ThCu6 (space group Pnma) / DFT (r2SCAN) / mean atomic volume: 14.6 Å^3/atom; vs experiment: volume 14.87 Å³/atom (diffraction)